According to DFT-r2SCAN, AgInW2O8 (silver indium tungsten oxide) (C2/c) has a dE_g/dP of -25.5 meV/GPa, a calculated volumetric deformation potential of the energy gap of 3.28 eV, a calculated slope of the minimum direct gap vs. ln(V/V0) of 3.00 eV and a bulk modulus (K) of 129 GPa.
At the r2SCAN+rVV10 level, AuF12Sb2 (P-1) shows a dE_g/dP of 4.6 meV/GPa, a calculated volumetric deformation potential of the energy gap of -0.09 eV, a calculated slope of the minimum direct gap vs. ln(V/V0) of -0.02 eV, a d ln M/d ln V of -0.02 and a bulk modulus (K) of 19.4 GPa.
At the DFT-r2SCAN level, FLaTe (P6_3/mmc) shows a dE_g/dP of -16.2 meV/GPa, a calculated volumetric deformation potential of the energy gap of 1.17 eV, a calculated slope of the minimum direct gap vs. ln(V/V0) of 1.17 eV and a bulk modulus (K) of 72.2 GPa.
According to r2SCAN+U+rVV10, K3Ti2Br9 (P21) has a dE_g/dP of -57.9 meV/GPa, a calculated volumetric deformation potential of the energy gap of 0.88 eV, a calculated slope of the minimum direct gap vs. ln(V/V0) of 0.88 eV, a d ln M/d ln V of 0.12 and a bulk modulus (K) of 15.1 GPa.
At the r2SCAN+rVV10 level, Tl4CdI6 (thallium cadmium iodide) (P4/mnc) shows a dE_g/dP of -124 meV/GPa, a calculated volumetric deformation potential of the energy gap of 2.38 eV, a calculated slope of the minimum direct gap vs. ln(V/V0) of 2.38 eV and a bulk modulus (K) of 19.2 GPa.
At the r2SCAN+rVV10 level, FGeSe (C2/m) shows a dE_g/dP of -233 meV/GPa, a calculated volumetric deformation potential of the energy gap of 2.62 eV, a calculated slope of the minimum direct gap vs. ln(V/V0) of 1.00 eV and a bulk modulus (K) of 11.3 GPa.
According to r2SCAN+rVV10, F6Ge2Sr (C2/m) has a dE_g/dP of -85.9 meV/GPa, a calculated volumetric deformation potential of the energy gap of 2.97 eV, a calculated slope of the minimum direct gap vs. ln(V/V0) of 3.69 eV and a bulk modulus (K) of 34.6 GPa.
At the r2SCAN+U level, Ba3MnTa2O9 (barium manganese tantalum oxide) (P-3m1) shows a dE_g/dP of -60.9 meV/GPa, a calculated volumetric deformation potential of the energy gap of 8.96 eV, a calculated slope of the minimum direct gap vs. ln(V/V0) of 8.97 eV, a d ln M/d ln V of 0.06 and a bulk modulus (K) of 147 GPa.
According to DFT-r2SCAN, Y2MgRhO6 (yttrium magnesium rhodium oxide) (P2_1/c) has a dE_g/dP of -3.9 meV/GPa, a calculated volumetric deformation potential of the energy gap of 0.69 eV, a calculated slope of the minimum direct gap vs. ln(V/V0) of 0.70 eV, a d ln M/d ln V of 0.40 and a bulk modulus (K) of 178 GPa.
As measured, VO2 (monoclinic M1, P21/c) has a bulk modulus of 194 GPa (single crystal, 300 K, single-crystal XRD equation of state). At the r2SCAN+U level, VO2 (vanadium oxide) (I4/m) shows a dE_g/dP of -4.0 meV/GPa, a calculated volumetric deformation potential of the energy gap of 0.59 eV, a calculated slope of the minimum direct gap vs. ln(V/V0) of -0.63 eV, a d ln M/d ln V of 0.47 and a bulk modulus (K) of 146 GPa.
At the r2SCAN+U level, ScCrTaO6 (scandium chromium tantalum oxide) (P4_2nm) shows a dE_g/dP of 7.0 meV/GPa, a calculated volumetric deformation potential of the energy gap of -1.59 eV, a d ln M/d ln V of 0.83 and a bulk modulus (K) of 226 GPa.
At the r2SCAN+rVV10 level, C4H4CuN3O3 (Pnma) shows a dE_g/dP of -132 meV/GPa, a calculated volumetric deformation potential of the energy gap of 2.12 eV, a calculated slope of the minimum direct gap vs. ln(V/V0) of 2.21 eV and a bulk modulus (K) of 16.1 GPa.
At the r2SCAN+rVV10 level, CrS3Sb (Pnma) shows a dE_g/dP of -34.1 meV/GPa, a calculated volumetric deformation potential of the energy gap of 1.60 eV, a calculated slope of the minimum direct gap vs. ln(V/V0) of 1.15 eV, a d ln M/d ln V of 0.20 and a bulk modulus (K) of 46.9 GPa.
At the r2SCAN+rVV10 level, chalcopyrite In0.5Al0.5As shows a dE_g/dP of 98.5 meV/GPa, a calculated volumetric deformation potential of the energy gap of -6.77 eV, a calculated slope of the minimum direct gap vs. ln(V/V0) of -6.77 eV and a bulk modulus (K) of 68.7 GPa.
At the r2SCAN+U level, ZnNi2O4 (zinc nickel oxide) (I4_1/a) shows a dE_g/dP of 4.2 meV/GPa, a calculated volumetric deformation potential of the energy gap of -0.81 eV, a calculated slope of the minimum direct gap vs. ln(V/V0) of -1.53 eV, a d ln M/d ln V of 1.18 and a bulk modulus (K) of 190 GPa.
According to r2SCAN+U+rVV10, CoPO3F·3H2O (P-1) has a dE_g/dP of 2.5 meV/GPa, a calculated volumetric deformation potential of the energy gap of -0.11 eV, a calculated slope of the minimum direct gap vs. ln(V/V0) of -0.17 eV, a d ln M/d ln V of -0.01 and a bulk modulus (K) of 44.8 GPa.
According to r2SCAN+rVV10, Pd2S3 (palladium sulfide) (Cmcm) has a dE_g/dP of -29.7 meV/GPa, a calculated volumetric deformation potential of the energy gap of 0.85 eV, a calculated slope of the minimum direct gap vs. ln(V/V0) of 2.62 eV and a bulk modulus (K) of 28.5 GPa.
At the r2SCAN+rVV10 level, AsBSe4 (I-4) shows a dE_g/dP of -90.2 meV/GPa, a calculated volumetric deformation potential of the energy gap of 2.59 eV, a calculated slope of the minimum direct gap vs. ln(V/V0) of -0.28 eV and a bulk modulus (K) of 28.8 GPa.
According to r2SCAN+rVV10, CrS4Se2W2 (R3m) has a dE_g/dP of -32.5 meV/GPa, a calculated volumetric deformation potential of the energy gap of 1.21 eV, a calculated slope of the minimum direct gap vs. ln(V/V0) of -0.73 eV, a d ln M/d ln V of 0.64 and a bulk modulus (K) of 37.3 GPa.
According to r2SCAN+rVV10, CaBi2S4 (calcium bismuth sulfide) (Cmcm) has a dE_g/dP of 8.3 meV/GPa, a calculated volumetric deformation potential of the energy gap of -0.54 eV, a calculated slope of the minimum direct gap vs. ln(V/V0) of 0.10 eV and a bulk modulus (K) of 65.0 GPa.
At the DFT-r2SCAN level, SrTiV2O8 (C2/m) shows a dE_g/dP of 30.6 meV/GPa, a calculated volumetric deformation potential of the energy gap of -1.61 eV, a calculated slope of the minimum direct gap vs. ln(V/V0) of -1.89 eV and a bulk modulus (K) of 52.5 GPa.
At the DFT-r2SCAN level, Cs2PtC2 (P-3m1) shows a dE_g/dP of 4.3 meV/GPa, a calculated volumetric deformation potential of the energy gap of -0.12 eV, a calculated slope of the minimum direct gap vs. ln(V/V0) of -0.50 eV and a bulk modulus (K) of 26.9 GPa.
According to DFT-r2SCAN, Sr5Zr3F22 (strontium zirconium fluoride) (P2_12_12) has a dE_g/dP of 6.3 meV/GPa, a calculated volumetric deformation potential of the energy gap of -0.48 eV, a calculated slope of the minimum direct gap vs. ln(V/V0) of -0.47 eV and a bulk modulus (K) of 77.4 GPa.
At the r2SCAN+rVV10 level, CuInGa4Se8 (copper indium gallium selenide) (P-42m) shows a dE_g/dP of 70.1 meV/GPa, a calculated volumetric deformation potential of the energy gap of -3.29 eV, a calculated slope of the minimum direct gap vs. ln(V/V0) of -2.86 eV and a bulk modulus (K) of 46.9 GPa.
In the lab, O4VY (I41/a) shows a bulk modulus of 138 GPa (powder, high-pressure XRD). In the lab, O4VY (I41/amd) shows a pressure slope of the gap of 18.7 meV/GPa (by optical absorption, on a single crystal). According to DFT-r2SCAN, scheelite-type O4VY has a dE_g/dP of 4.3 meV/GPa, a calculated volumetric deformation potential of the energy gap of -0.67 eV, a calculated slope of the minimum direct gap vs. ln(V/V0) of -0.67 eV and a bulk modulus (K) of 155 GPa.
According to DFT-r2SCAN, RbLi6TaO6 (rubidium lithium tantalum oxide) (R-3m) has a dE_g/dP of 20.3 meV/GPa, a calculated volumetric deformation potential of the energy gap of -2.08 eV, a calculated slope of the minimum direct gap vs. ln(V/V0) of -2.19 eV and a bulk modulus (K) of 102 GPa.
At the r2SCAN+rVV10 level, Mg2HgCdSe4 (magnesium mercury cadmium selenide) (I-42m) shows a dE_g/dP of 54.8 meV/GPa, a calculated volumetric deformation potential of the energy gap of -2.84 eV, a calculated slope of the minimum direct gap vs. ln(V/V0) of -2.84 eV and a bulk modulus (K) of 51.9 GPa.
According to r2SCAN+U, Sr2CrMoO6 (strontium chromium molybdenum oxide) (C2/m) has a dE_g/dP of -3.7 meV/GPa, a calculated volumetric deformation potential of the energy gap of 0.66 eV, a calculated slope of the minimum direct gap vs. ln(V/V0) of 0.66 eV, a d ln M/d ln V of 0.38 and a bulk modulus (K) of 178 GPa.
According to DFT-r2SCAN, Ba(O2)3 (C2/c) has a dE_g/dP of -80.8 meV/GPa, a calculated volumetric deformation potential of the energy gap of 1.92 eV, a calculated slope of the minimum direct gap vs. ln(V/V0) of 1.04 eV, a d ln M/d ln V of 0.04 and a bulk modulus (K) of 23.8 GPa.
At the r2SCAN+rVV10 level, Y2Te3 (yttrium telluride) (Fddd) shows a dE_g/dP of -126 meV/GPa, a calculated volumetric deformation potential of the energy gap of 4.44 eV, a calculated slope of the minimum direct gap vs. ln(V/V0) of 4.63 eV and a bulk modulus (K) of 35.2 GPa.
According to DFT-r2SCAN, ordered Cs0.5Li0.5F (C2/c) has a dE_g/dP of 189 meV/GPa, a calculated volumetric deformation potential of the energy gap of -6.02 eV, a calculated slope of the minimum direct gap vs. ln(V/V0) of -6.20 eV and a bulk modulus (K) of 31.8 GPa.
At the DFT-r2SCAN level, LiO12P3Zr2 (R-3c) shows a dE_g/dP of 14.0 meV/GPa, a calculated volumetric deformation potential of the energy gap of -1.05 eV, a calculated slope of the minimum direct gap vs. ln(V/V0) of -1.05 eV and a bulk modulus (K) of 75.3 GPa.